Measured properties

compound	cell volume V (measured) [Å³]
RuO2 (tetragonal, P42/mnm, 6 atoms per cell)	63
RbHgSbSe3 (P21/c, Z = 4, diffraction)	739
WB (Bg, I41/amd, 16 atoms per cell)	166
GdCo2B2C (I4/mmm, 12 atoms per cell, 298 K)	132
LiLa2IrO6 (P21/c, Z = 2, diffraction)	246
Rb2Ca2S3O12 (P213, 76 atoms per cell, 293 K, diffraction)	1180
Sn4Pd (Ccce, 20 atoms per cell, diffraction)	471
Zr2Be17 (Th2Zn17 type, R-3m, hexagonal axes, 57 atoms per cell)	543
Dy2S2O (Pnma, 20 atoms per cell, diffraction)	396
TaMoN (Z phase, filled θ-CuTi type, P4/nmm, Z = 2)	74
CrSBr (orthorhombic layered, Pmmn, Z = 2, 10 K, quoted from earlier measurement)	132
Ta4AlC3 (P63/mmc, 16 atoms per cell, polycrystal, XRD)	201